Simulation summary

Within DFT (r2SCAN), ordered Sr0.5Ca0.5F2 (P4/mmm) (remark: doubtful) is found to have an average κL at 300 K of 5.893 W m⁻¹ K⁻¹, an in-plane (⊥ c) lattice thermal conductivity at 300 K of 6.447 W m⁻¹ K⁻¹, a κL along the c axis at 300 K of 4.785 W m⁻¹ K⁻¹ and a mean κ_lat of the monoisotopic crystal at T = 300 K of 5.905 W m⁻¹ K⁻¹. In experiments on Sr0.5Ca0.5F2 (alloy, Fm-3m), the thermal conductivity is 3.38 W/(m K) (295 K).